compound; symmetry; system; method; theoretical band gap E_g [eV]; lab value
Cs2U2O7; C2/m; -; r²SCAN; 1.93; -
CsYCdSe3; Cmcm; structure from r2SCAN with the rVV10 vdW correction; r2SCAN with its own U and V; 2.75; optical gap 2.54 eV (for light along the 11.1 Å axis, at an unstated temperature, by optical absorption, on a single crystal)
In5N4P; R3m; -1.5% [0001] uniaxial strain; optB88-vdW; 0.00; -
Cd3BeN2O; P4/mmm; -; AM05; 0.00; -